Computed values

When Ti2Nb3 (No. 166) is calculated with SevenNet-0 (machine-learned potential) (remark: without LO-TO splitting), the top optical phonon is 156 cm-1.
When chalcopyrite AgFeSe2 (I-42d) is calculated with MACE-MPA-0 (machine-learned potential) (remark: without LO-TO splitting), the top optical phonon is 222 cm-1.
We ran PBEsol on ZnTa2O6 (No. 44) (remark: without LO-TO splitting) and found that its top optical phonon is 920 cm-1.
When alpha-cristobalite BeF2 (P41212) is calculated with r²SCAN (remark: without LO-TO splitting), the top optical phonon is 904 cm-1.
When SiH8 (No. 119) (at 2 gigapascals) is calculated with HSE06+D3 (remark: without LO-TO splitting), the top optical phonon is 4342 cm-1.
We ran rVV10 on W3SSe5 (P3m1) (remark: without LO-TO splitting) and found that its top optical phonon is 342 cm-1.
We ran LDA on CuTlTe2 (No. 122) (biaxially strained by -1.5% in the (001) plane) (remark: without LO-TO splitting) and found that its top optical phonon is 199 cm-1.
We ran PBEsol on TaNb2N (C2/m) (remark: without LO-TO splitting) and found that its top optical phonon is 700 cm-1.
We ran HSE06 on WO3 (P-421m) (+1.5% biaxial strain in the (001) plane) (remark: without LO-TO splitting) and found that its top optical phonon is 1071 cm-1.
When CaAu2AgZn2 (No. 164) is calculated with PBEsol (remark: without LO-TO splitting), the top optical phonon is 198 cm-1.
We ran r²SCAN on ordered Mg0.5Zn0.5TiO3 (No. 146) (remark: without LO-TO splitting) and found that its top optical phonon is 710 cm-1.
As measured, LaTiO3 (Pnma) has a highest zone-centre phonon of 655 cm⁻¹ (300 K, polarized micro-Raman). We ran r2SCAN+U on orthorhombic LaTiO3 (Pnma) (remark: without LO-TO splitting) and found that its top optical phonon is 655 cm-1.
We ran r²SCAN on Bi2PdO4 (P4/ncc) (remark: without LO-TO splitting) and found that its top optical phonon is 584 cm-1.
When monoclinic KLuW2O8 is calculated with optB86b-vdW (remark: without LO-TO splitting), the top optical phonon is 915 cm-1.
When ScInZnSe3 (Cmcm) (+2% biaxial strain in the (010) plane) is calculated with r²SCAN (remark: without LO-TO splitting), the top optical phonon is 255 cm-1.
When CaLaPt2Zn2 (P-3m1) (on the lattice of SrLaPt2Zn2) is calculated with MACE-MPA-0 (machine-learned potential) (remark: without LO-TO splitting), the top optical phonon is 172 cm-1.